Compound  Symmetry  Case  Functional  Result  experimental value
Be2MnO3  Cc  -  DFT (r2SCAN)  mean atomic volume 8.5 Å^3/atom  -
SrCAs$_2$  R$\bar{3}$m  -  DFT (PBEsol)  elastic stiffness c44 -1.38 GPa  -
Mg-Pt compound MgPt  P4/mmm  -  DFT (r2SCAN)  bulk modulus K 138 GPa  -
Ag-In compound AgIn$_3$  Pm$\bar{3}$m  -  DFT (r2SCAN)  mean atomic volume 23.4 Å^3/atom  -
SnSiC$_2$  P$\bar{6}$m2  -  GW (G₀W₀@PBE)  calculated lowest direct bandgap 1.102 eV  -
KZnCrO$_3$ (potassium zinc chromium oxide)  R3m  start: HSE06  G₀W₀@HSE06  G₀W₀(HSE06) fundamental gap 4.18 eV; smallest same-spin direct gap from G0W0 on top of HSE06 4.37 eV; spin splitting of the conduction band edge (HSE06+G0W0) 0.03 eV; exchange splitting of the valence band maximum from G0W0 on top of HSE06 0.19 eV  -
Rh-Cu-Al compound RhCuAl$_2$  P4/mmm  -  DFT (PBEsol)  elastic stiffness c13 143.5 GPa; elastic stiffness c33 205.3 GPa; elastic stiffness c44 111.1 GPa; ħω_p (directional average) 6.044 eV; intraband plasma frequency ω$_p$ (E ∥ ab) 5.479 eV; ω$_p$ ∥ c 7.039 eV  -
zincblende boron monoarsenide  -  -  DFT (PBE)  mean atomic volume 14.0 Å^3/atom  volume 13.63 Å³/atom (diffraction)
NaYCl4  P2/c  -  r²SCAN0  net magnetization 0.00 μ_B/atom  -
manganese(IV) oxide  Pbca  -  DFT (r2SCAN)  mean atomic volume 9.6 Å^3/atom  MnO2 (P42/mnm): volume 9.25 Å³/atom (diffraction)
BaAu$_2$Te$_2$ (barium gold telluride)  Pnma  -  hybrid DFT (HSE06)  calculated direct band gap 0.85 eV  -
zirconium(IV) telluride  P$\bar{3}$m1  2D form, layer count 2  PBE+D3(BJ)  average nearest-neighbor distance 2.885 Å; separation of the outermost nuclei along the surface normal 10.25 Å; average layer-to-layer distance 6.588 Å  -
beryllium–arsenic complex in 25 nm thick Ga$_{26}$In$_{10}$N$_{36}$  -  -  VASP (PBE+U)  decimal logarithm of the internal quantum efficiency at 10 amperes per square centimetre 1.95 %  -
NbMo3  Cmmm  -  DFT (PBEsol)  electronic density of states near the Fermi level (within about 0.2 eV) 0.492 states/eV per atom; mean Fermi speed 7.068 10⁵ m/s; Voigt–Reuss–Hill shear modulus 110.5 GPa; E$_{VRH}$ 289.8 GPa; Poisson's ratio from the Hill-averaged bulk and shear moduli 0.311; polycrystalline longitudinal sound velocity 6.348 km/s  -
MgHgSe$_2$ (magnesium mercury selenide)  R3m  -  GW (G₀W₀@PBE)  calculated lowest direct bandgap 0.924 eV  -
calcium magnesium nitride  P$\bar{3}$m1  -0.8% isotropic strain within the (0001) plane  DFT (PBEsol)  Voigt–Reuss–Hill shear modulus 78.82 GPa; E$_{VRH}$ 191.6 GPa; elastic stiffness c11 231.6 GPa; elastic stiffness c12 73.41 GPa; elastic stiffness c13 59.01 GPa  -
B1 calcium monosulfide  -  +1.6% isotropic strain within the (111) plane  DFT (r2SCAN)  mean atomic volume 23.7 Å^3/atom  unstrained CaS (Fm-3m): volume 23.03 Å³/atom (diffraction)
B$_2$AsSb  P$\bar{4}$m2  -0.75% isotropic strain within the (001) plane  PBE0  calculated lowest direct bandgap 2.226 eV  -
VMnH$_6$ (vanadium manganese hydride)  F$\bar{4}$3m  -  DFT (PBE)  net magnetization 0.00 μ_B/atom  -
Tl2O  R-3m  sheet, 1 layer  rev-vdW-DF2  cleaving energy 0.29 J m⁻²  -
boron nitride  F$\bar{4}$3m  under biaxial strain of +2% in the (111) plane, other dimensions fixed  GLLB-SC  average electron effective mass 0.40 mₑ  -
Hf$_2$SbTe  P$\bar{6}$m2  -  rev-vdW-DF2  mean atomic volume 23.6 Å^3/atom  -
HfNb8C8  P-31m  -  DFT (PBEsol)  formation energy from the elements -0.73 eV per atom  -
CaMgH4  P21/m  -2.25% biaxial strain in the (010) plane, other dimensions held  HSE06@PBE  calculated energy gap 3.29 eV  -
Be$_4$As$_2$Te  I$\bar{4}$m2  -  r²SCAN+rVV10  volumetric mass density 4.44 g/cm3; formation energy with respect to competing phases 27 meV atom⁻¹; atomisation energy per atom 3.68 eV per atom  -
T2-Al$_2$MgC$_2$  -  -  DFT (r2SCAN)  net magnetization 0.00 μ_B/atom  -
Na$_3$PdH$_7$ (sodium palladium hydride)  R$\bar{3}$m  -  DFT (r2SCAN)  volumetric mass density 2.48 g/cm3  -
AlCaSiH  P3m1  -  DFT (PBEsol)  elastic stiffness c44 41.49 GPa; Poisson's ratio from the Hill-averaged bulk and shear moduli 0.208; polycrystalline longitudinal sound velocity 6.827 km/s; transverse elastic wave velocity in the polycrystal 4.144 km/s; θ$_D$ from the mean sound velocity 532.7 K  -
Al$_2$InGaSe$_6$ (aluminum indium gallium selenide)  P$\bar{3}$m1  -  PET-MAD-S 1.6 (machine-learned potential)  elastic stiffness c44 13.09 GPa; Poisson's ratio from the Hill-averaged bulk and shear moduli 0.298; polycrystalline longitudinal sound velocity 3.451 km/s; transverse elastic wave velocity in the polycrystal 1.853 km/s; θ$_D$ from the mean sound velocity 212.4 K  -
Rh-Ni-Al compound RhNiAl$_2$  P4/mmm  -  DFT (PBEsol)  formation energy from the elements -0.87 eV per atom  -
W-Nb compound WNb$_3$  P4/mmm  -  DFT (PBEsol)  lowest zone-centre optic mode frequency (negative when imaginary) 109.8 1/cm; phonon-induced electrical resistivity parallel to the basal plane at 300 K 10.71 μΩ·cm; phonon-induced electrical resistivity in the c direction at 300 K 10.99 μΩ·cm; electron-phonon interaction constant lambda 0.746; conduction-electron mean free path at 300 K 5.614 nm  -
NaBe$_2$F$_5$ (sodium beryllium fluoride)  Cc  -  DFT (r2SCAN)  volumetric mass density 2.31 g/cm3; atomisation energy per atom 5.00 eV per atom  -